First-principles data

compound, space group, system, method, remark, cell volume per atom [Å³ per atom], measured
La2MgGaN, "P4/mmm, #123", -, DFT-r2SCAN, -, 23, -
Ag4In2Ga5, Immm, -, DFT-r2SCAN, -, 19, -
CsLiMnTe2, I-4m2, -, r²SCAN+rVV10, not the ground state, 32, -
pyrite-type nickel disulfide, -, -, "MACE-MPA-0 (a learned potential that was trained on PBE), at its own relaxed structure and not DFT's", -, 15, "volume = 15.24 Å³/atom (135 K, diffraction)"
Be4Te3O, P-43m, -, DFT-PBEsol, -, 17, -
Li8Fe4O11, "P1, #1", -, DFT-r2SCAN, -, 9, -
Zn2GaNO2, "Cmc21, #36", -, r²SCAN+rVV10, -, 12, -
Sr2WO5, "C2/c, #15", -, GAM, doubtful, 15, -
barium zincate (BaZnO2), "P3121, #152", -, AM05, -, 17, volume = 17.00 Å³/atom (diffraction)
PtS2, P21/c, -, r²SCAN+rVV10, -, 19, PtS2 (P-3m1): volume = 18.26 Å³/atom (diffraction)
ordered In0.5Ga0.5Sn, "P4/mmm, #123", -, DFT-r2SCAN, -, 25, -
Fr3RbS2, "P-4m2, #115", -, r²SCAN+rVV10, -, 45, -
TiNb15Co16Ge12Si4, "I-43m, #217", -, DFT-r2SCAN, -, 15, -
Ge2Te, "Cmcm, #63", -, r²SCAN+D4, -, 28, -
BaGa2GeTe5, Ima2, -, r²SCAN+rVV10, -, 33, -
HgSiSF6, "P-1, #2", -, DFT-r2SCAN, -, 14, -
HfZrSnC, "P-3m1, #164", -, DFT-r2SCAN, -, 18, -
ordered Hf0.25Ti0.25Zr0.5TaGe, "P4mm, #99", -1% [100] uniaxial strain, DFT-PBEsol, -, 18, -
Sr2MgPd4Sb3, P-4m2, +2.4% biaxial strain in the (100) plane, DFT-r2SCAN, -, 23, -
Ca2PoTe, "P4/mmm, #123", -, PET-MAD-S 1.6 (machine-learned potential), -, 34, -
ScPd6Sb, P4/mmm, -, SevenNet-l3i5 (machine-learned potential), -, 16, -
Ga3PO7, "R3m, #160", -, DFT (LDA), -, 11, "volume = 11.06 Å³/atom (293 K, diffraction)"
Ti4SnTe8, F-43m, -, DFT-r2SCAN, doubtful, 29, -
ordered Hf0.5Zr0.5O2, "I41/a, #88", -, DFT-r2SCAN, -, 11, -
Ba3SmIr2O9, "P63/mmc, #194", -, DFT-r2SCAN, -, 15, volume = 14.98 Å³/atom (diffraction)
TiTa2VC4, "P2/m, #10", -, DFT-r2SCAN, -, 10, -
fluorite-type PtSn2, -, +0.75% equibiaxial strain in (111), HISS+SOC, -, 22, unstrained PtSn2 (Fm-3m): volume = 22.25 Å³/atom (diffraction)
Cd(OH)2, P-3m1, -, r²SCAN+rVV10, -, 10, Cd(OH)2 (Cm): volume = 9.85 Å³/atom (diffraction)
molybdenum diarsenide (MoAs2), "C2/m, #12", +1.5% [001] uniaxial strain, DFT-r2SCAN, -, 17, unstrained MoAs2 (C2): volume = 16.77 Å³/atom (diffraction)
MgSn2As2, R-3m, -, r²SCAN+rVV10, -, 24, -
Tl3Fe2I8, "P1, #1", -, r²SCAN+U+rVV10, -, 40, -
CaRh2In3, Cmcm, -, DFT-r2SCAN, -, 21, -